Ag5Sn intermetallic in P-62m / hybrid DFT (HSE06) / lowest optical phonon frequency at Γ (imaginary shown as negative): 63.29 cm-1
LaSF in P63/mmc / DFT-PBEsol / lowest optical phonon frequency at Γ (imaginary shown as negative): 82.65 cm-1 / mean phonon thermal conductivity κph at a temperature of 300 K: 4.363 W/m·K / in-plane (⊥ c) lattice thermal conductivity at 300 K: 4.759 W/m·K / κph ∥ c at 300 K: 3.571 W/m·K / lattice thermal conductivity (κxx + κyy + κzz)/3 at 300 K with one isotope per element: 4.368 W/m·K
AlGaAsSb in Pmm2, at 4.5 GPa / DFT-PBEsol / lowest optical phonon frequency at Γ (imaginary shown as negative): 52.32 cm-1 / mean phonon thermal conductivity κph at a temperature of 300 K: 24.21 W/m·K / lattice thermal conductivity (κxx + κyy + κzz)/3 at 300 K with one isotope per element: 24.60 W/m·K
ordered Zr0.5Ti0.5Si in Amm2 / hybrid DFT (HSE06) / lowest optical phonon frequency at Γ (imaginary shown as negative): 178.2 cm-1
MgNiGa intermetallic in I4mm / DFT (r2SCAN) / lowest optical phonon frequency at Γ (imaginary shown as negative): 175.0 cm-1
VTiS3Se in P3m1 / r2SCAN+D3(BJ) / lowest optical phonon frequency at Γ (imaginary shown as negative): 37.59 cm-1
ZnCd3TeSe3 in R3m / MACE-MPA-0 (machine-learned potential) / lowest optical phonon frequency at Γ (imaginary shown as negative): 35.10 cm-1
BGaAlP3 in P3m1 / DFT-PBEsol / lowest optical phonon frequency at Γ (imaginary shown as negative): 82.82 cm-1
TeAt in P-1 / BEEF-vdW (remark: doubtful: it relaxed to a cell whose proportions differ from the given one's by over 8%) / lowest optical phonon frequency at Γ (imaginary shown as negative): 32.44 cm-1
Ca3GeF2 in Cmcm, on the lattice of Ca3SnF2 / PBE0 / lowest optical phonon frequency at Γ (imaginary shown as negative): 52.05 cm-1
SrAlPt2Sn intermetallic in I-4m2 / DFT-PBEsol / lowest optical phonon frequency at Γ (imaginary shown as negative): 80.07 cm-1 / phonon contribution to the basal-plane electrical resistivity at 300 K: 11.50 uOhm cm / c-axis ρe-ph at 300 K: 25.21 uOhm cm / electron-phonon mass enhancement parameter λ: 0.395 / electron mean free path (EMFP) at 300 K: 8.920 nm
NaLiSrBr4 in Cm, at 1 GPa / DFT-PBEsol / lowest optical phonon frequency at Γ (imaginary shown as negative): 31.75 cm-1
Si2S in Cmcm, at 2 GPa / rVV10 / lowest optical phonon frequency at Γ (imaginary shown as negative): 82.94 cm-1
calcio-olivine (Ca2SiO4) / r2SCAN+D3(BJ)-ATM / lowest optical phonon frequency at Γ (imaginary shown as negative): 74.47 cm-1 / mean clamped-ion dielectric constant: 2.829 / static refractive index n(0) averaged over directions: 1.682; vs measured: refractive index = 1.645 (powder, at 589 nm, middle principal value, petrographic microscope)
NiSiGe in F-43m / DFT-PBEsol / lowest optical phonon frequency at Γ (imaginary shown as negative): 227.6 cm-1 / electron-phonon mass enhancement parameter λ: 0.334 / electron mean free path (EMFP) at 300 K: 10.74 nm
SnCdSeTe in Pmn21 / DFT (LDA) / lowest optical phonon frequency at Γ (imaginary shown as negative): 33.26 cm-1
HgBa2O2Br2 in C2/m, -1.2% uniaxial strain along [001] / DFT-PBEsol / lowest optical phonon frequency at Γ (imaginary shown as negative): 62.35 cm-1 / mean clamped-ion dielectric constant: 4.044 / static refractive index n(0) averaged over directions: 2.011
rock-salt InSe, +2% uniaxial strain along [001] / DFT (r2SCAN) / lowest optical phonon frequency at Γ (imaginary shown as negative): 59.56 cm-1
SrLaPt2Zn2 in P-3m1 / DFT (r2SCAN) / lowest optical phonon frequency at Γ (imaginary shown as negative): 54.79 cm-1
Sr2CdBi2 intermetallic in Cmc2_1, on the lattice of Sr2MgBi2 / DFT-PBEsol / lowest optical phonon frequency at Γ (imaginary shown as negative): 39.10 cm-1
NiAu3 intermetallic in P4/mmm, -4.5% biaxial strain in the (001) plane / DFT (r2SCAN) / lowest optical phonon frequency at Γ (imaginary shown as negative): 49.08 cm-1
Sn3ZrS7Se in P3m1, +1.12% shear strain between [11-20] and [1-100] / PET-MAD-S 1.6+D3(BJ) (machine-learned potential) / lowest optical phonon frequency at Γ (imaginary shown as negative): 19.27 cm-1
Sr2AuAl intermetallic in R3m / DFT-PBEsol / lowest optical phonon frequency at Γ (imaginary shown as negative): 74.61 cm-1 / phonon contribution to the basal-plane electrical resistivity at 300 K: 35.34 uOhm cm / c-axis ρe-ph at 300 K: 48.07 uOhm cm / electron-phonon mass enhancement parameter λ: 0.392 / electron mean free path (EMFP) at 300 K: 5.924 nm
Ga3PAs2 in Pmm2 / DFT-PBEsol / lowest optical phonon frequency at Γ (imaginary shown as negative): 58.81 cm-1 / mean phonon thermal conductivity κph at a temperature of 300 K: 29.20 W/m·K / lattice thermal conductivity (κxx + κyy + κzz)/3 at 300 K with one isotope per element: 29.68 W/m·K
BiAsSe3 in R3m, at 1 GPa / BLYP+D3(BJ) / lowest optical phonon frequency at Γ (imaginary shown as negative): 55.95 cm-1
GaSeBr in P2_1/m / SevenNet-0+D3(BJ) (machine-learned potential) (remark: doubtful: it relaxed to a cell whose proportions differ from the given one's by over 8%) / lowest optical phonon frequency at Γ (imaginary shown as negative): 48.41 cm-1
BaPtCuZn intermetallic in R3m / DFT-PBEsol / lowest optical phonon frequency at Γ (imaginary shown as negative): 49.03 cm-1 / phonon contribution to the basal-plane electrical resistivity at 300 K: 17.82 uOhm cm / c-axis ρe-ph at 300 K: 67.84 uOhm cm / electron-phonon mass enhancement parameter λ: 0.355 / electron mean free path (EMFP) at 300 K: 8.534 nm
RbCsGeCl4 in I4mm, +2% uniaxial strain along [110] / PET-MAD-S 1.6 (machine-learned potential) / lowest optical phonon frequency at Γ (imaginary shown as negative): -115.9 cm-1
gamma'-MoC in P6_3/mmc, on the lattice of MoN / DFT-PBEsol / lowest optical phonon frequency at Γ (imaginary shown as negative): 158.7 cm-1
magnesium mercury tin phosphide MgHgSn2P4 in I-4, +1.6% uniaxial strain along [001] / MACE-MPA-0 (machine-learned potential) / lowest optical phonon frequency at Γ (imaginary shown as negative): 37.31 cm-1
FeB-type TiSi in Pnma / DFT (LDA) / lowest optical phonon frequency at Γ (imaginary shown as negative): 173.1 cm-1
Mn2Ru4Al3In3 intermetallic in I4/mmm / DFT-PBEsol / lowest optical phonon frequency at Γ (imaginary shown as negative): 51.46 cm-1